First-principles data

Li31MnO8SCl15 in Cm
functional: r2SCAN
V/N: 13.4 Å³/atom

lithium bismuth titanium oxide LiBiTi2O6 in P4mm, tetragonal
functional: PBE0
V/N: 12.8 Å³/atom

LaRuGe2Si in I4mm, tetragonal
functional: r2SCAN
V/N: 19.3 Å³/atom

barium scandium oxide Ba2Sc2O5 in P4/mmm, tetragonal
functional: rigid-ion Morse (force field)
V/N: 15.9 Å³/atom

beta-K3AlF6 in I4/m
functional: r²SCAN+D4
V/N: 14.9 Å³/atom

CdZnSeTe in I212121, at 8 GPa
functional: r2SCAN
V/N: 25.3 Å³/atom

rubidium iron selenide Rb2FeSe2 in Ibam, orthorhombic
functional: PET-OMat-S (machine-learned potential)
V/N: 33.0 Å³/atom

Cd3BiBr2Cl in Pm
functional: PET-OMAD-S (machine-learned potential)
V/N: 37.4 Å³/atom

strontium nickel fluoride SrNiF6 in R-3m, rhombohedral, (11-20) plane strained biaxially by -3%
functional: r2SCAN
V/N: 11.7 Å³/atom
measured: unstrained SrNiF6 (R-3m): volume 12.02 Å³/atom (diffraction)

C14H12N2O4 in P-1, triclinic, (001) plane strained biaxially by -0.8%
functional: r²SCAN+D3(BJ)
V/N: 9.1 Å³/atom
measured: unstrained C14H12N2O4 (P-1): volume 9.58 Å³/atom (150 K, diffraction)

copper chromium sulfide Cu2CrS4 in P-42m, tetragonal, (001) plane strained biaxially by -2%
functional: r²SCAN+rVV10
V/N: 19.3 Å³/atom

K2PtCl6-type rubidium hexachlorotellurate(IV)
functional: r²SCAN+rVV10
V/N: 29.0 Å³/atom
measured: volume 29.77 Å³/atom (diffraction)

CdPb5S2Se4 in P1, triclinic
functional: PBEsol
V/N: 26.7 Å³/atom

scandium copper oxide Sc3CuO in Pm-3m, cubic
functional: r2SCAN
V/N: 16.1 Å³/atom

vanadium molybdenum silicide V2MoSi in Ama2, orthorhombic
functional: r²SCAN+SOC
V/N: 13.3 Å³/atom

iron cobalt silicide FeCoSi in Pnma, orthorhombic
functional: PET-OMat-S (machine-learned potential)
V/N: 11.3 Å³/atom

Ca3FeAlZr2SiO12 in I-42d
functional: r²SCAN+U
V/N: 12.3 Å³/atom

indium scandium aluminum antimonide In3ScAl2Sb6 in Pmm2, orthorhombic
functional: N12
V/N: 32.6 Å³/atom

PtAu3 intermetallic in P4/mmm, tetragonal
functional: PBEsol
V/N: 16.5 Å³/atom

Ca17CuMo5ReO36 in P1, triclinic
functional: r2SCAN
V/N: 13.8 Å³/atom

CsKAgNbS4 in C2/c
functional: r²SCAN+rVV10
V/N: 29.2 Å³/atom

PdAu2 in C2/m, -3.6% uniaxial strain along [010]
functional: r2SCAN
V/N: 16.6 Å³/atom

Ca3Ag4In2 intermetallic in C2/m, monoclinic
functional: PBEsol
V/N: 23.7 Å³/atom

PuGa2 in P6/mmm
functional: PBEsol
V/N: 19.2 Å³/atom

Ca3PBrI2 in Pm, monoclinic
functional: r2SCAN
V/N: 38.9 Å³/atom

Ga5Al3GeO14 in Cm, monoclinic
functional: r2SCAN
V/N: 10.2 Å³/atom

lithium silver nickel fluoride LiAgNiF4 in Imma, orthorhombic
functional: r²SCAN+U
V/N: 12.5 Å³/atom

Zr5Bi intermetallic in P-62m, hexagonal
functional: r2SCAN
V/N: 23.4 Å³/atom

Mn2Ni2PdCu in I4mm
functional: PET-OMat-S (machine-learned potential)
V/N: 12.8 Å³/atom

bismuth niobium nickel selenide BiNbNiSe3 in P2_1/m, monoclinic
functional: r2SCAN
V/N: 24.3 Å³/atom

cesium lutetium vanadium oxide Cs3LuV2O8 in P2_1/m, monoclinic
functional: r2SCAN
V/N: 18.8 Å³/atom

Zn2Cd2SSe2Te in Amm2
functional: PET-OMat-S (machine-learned potential)
V/N: 27.2 Å³/atom